First-principles data

Cs2PdSe2 (cesium palladium selenide) (Immm, no. 71) by r2SCAN meta-GGA => electronic contribution to the dielectric constant from r2SCAN 5.88
CsCuSe (Cmcm), element: Cu by PBEsol, harmonic => lowest Γ-point optical phonon frequency (PBEsol, negative if imaginary) 22 cm-1, highest Γ-point phonon frequency without LO-TO splitting (PBEsol) 339 cm-1, minimum phonon wavenumber over wave vectors that double the unit cell (DFT-PBEsol, negative when imaginary) 13 cm-1, most negative imaginary-mode wavenumber calculated with the PBEsol functional (0 if none) 0 cm-1, ω_max (PBEsol phonons) 344 cm-1, PBEsol mean phonon frequency ⟨ω⟩ 106 cm-1
RbLuMnTe3 (rubidium lutetium manganese telluride) (Cmcm, no. 63) by r2SCAN+rVV10 => maximum on-site magnetic moment 4.24 Bohr magnetons, volume magnetization μ0M 0.00 T, min(E_non-FM) − EFM -71 meV per magnetic atom
ordered Al0.5In0.5N (P3m1, no. 156) by DFT-LDA => lowest optical phonon frequency at Γ (imaginary shown as negative) 144.6 cm-1
Ni-Al-Bi compound Ni2AlBi (Pmn21, no. 31), (100) surface, t_film = 7.9 Å by PET-OMat-S (machine-learned potential) => surface formation energy 1.1 J m⁻²
TeSe2 (P43212, no. 96), biaxially strained by +2% in the (110) plane, cell otherwise fixed by DFT (PBE) => mh* (harmonic average over directions) 0.509 m_0, total energy per atom referenced to zero strain 1.824 meV/atom, average in-plane stress (tensile positive) 0.637 GPa
Pb2SiSe4 (P2/c, no. 13) by r2SCAN meta-GGA => VB1–VB2 splitting at the VBM 0.32 eV, minimum energy separation to the next conduction band for states near the CBM 0.00 eV, minimum splitting between the top two valence bands near the VBM 0.09 eV, magnitude of the exchange splitting of the conduction band edge 0.00 eV, energy separation between the VBM and the opposite-spin valence band edge 0.00 eV, average effective mass of the heavier carrier 0.90 m_0
Ti-Ta-Ru compound TiTa2Ru3 (P4/mmm, no. 123) by r2SCAN+rVV10 (remark: doubtful: it includes the strain energy of another functional's geometry) => formation energy -0.5 eV atom⁻¹
Ge5C (I-4m2, no. 119) by DFT (PBE) => average DOS within approximately ±0.2 eV of the Fermi level 0.123 states/eV per atom
ScInGaN3 (scandium indium gallium nitride) (P3m1, no. 156), +0.75% [1-100] uniaxial strain by DFT (PBE) (remark: doubtful) => average high-frequency dielectric constant 7.546, long-wavelength index of refraction (isotropic average) 2.747
VB2 (R-3m) by r2SCAN meta-GGA => ρ 4.85 g/cm^3, energy above the convex hull of competing phases 97 meV/atom, crystal binding energy relative to isolated atoms 6.36 eV atom⁻¹, DOS at EF 0.15 per eV per atom [observed: VB2 (AlB2 type, P6/mmm): density = 5.1 g/cm³ (X-ray density); VB2 (P6/mmm): cohesive energy = 438.2 kcal/mol (derived from the formation enthalpy)]
Sr2Os3B5 (strontium osmium boride) (C2, no. 5) by r2SCAN, for the best-conducting or the mean polarisation => lowest plasmon resonance energy (max-conductivity or avg. polarization) 17.10 eV
RbKHgBr4 (rubidium potassium mercury bromide) (Cmcm, no. 63) by r2SCAN meta-GGA => ρ 3.71 g/cm^3, energy above the convex hull of competing phases 40 meV/atom, crystal binding energy relative to isolated atoms 2.41 eV atom⁻¹
LaNiBi (F-43m) by r2SCAN+rVV10 => average volume per atom 25 A^3/atom
Zr-Ag-Zn-Al compound Zr4Ag3Zn3Al6 (R32, no. 155), spin-restricted by r2SCAN meta-GGA => average volume per atom 17 A^3/atom
LaThPbAs (P4/nmm) by r2SCAN meta-GGA => ρ 8.48 g/cm^3, energy above the convex hull of competing phases 50 meV/atom, crystal binding energy relative to isolated atoms 5.04 eV atom⁻¹, DOS at EF 0.18 per eV per atom
GaSCl (Pnnm, no. 58) by r2SCAN+D4 => ρ 3.18 g/cm^3, energy above the convex hull of competing phases -28 meV/atom
VMoAs2 (vanadium molybdenum arsenide) (P-3m1, no. 164), (10-10) surface, t_film = 5.7 Å by DFT (PBE) => average DOS within approximately ±0.2 eV of the Fermi level 0.890 states/eV per atom
Cr4SiS8 (F-43m, no. 216) by r2SCAN meta-GGA => magnetic moment 0.0 Bohr magnetons per atom
ordered Mg0.5Zn0.5O (R-3m, no. 166), (0001) in-plane biaxial strain of +3% by r2SCAN+D3(BJ) => calculated minimum vertical band gap 3.549 eV [observed: Mg0.5Zn0.5O (alloy, P63mc): band gap = 4.5 eV (film)]
rock-salt CaS (Fm-3m) by DFT (PBEsol) => CBM effective mass 0.40 m_0
ScOsB2 (scandium osmium boride) (Pnma, no. 62) by r2SCAN meta-GGA => average volume per atom 11 A^3/atom
Cs2ZrSeCl4 (P4/mmm, no. 123) by r2SCAN meta-GGA => average volume per atom 37 A^3/atom
perovskite FeTiO3 (Pnma, no. 62) by r2SCAN+U => bulk modulus K 214 GPa [observed: FeTiO3 (ilmenite, R-3): bulk modulus = 177 GPa (isothermal, K' fixed at 4, high-pressure X-ray diffraction)]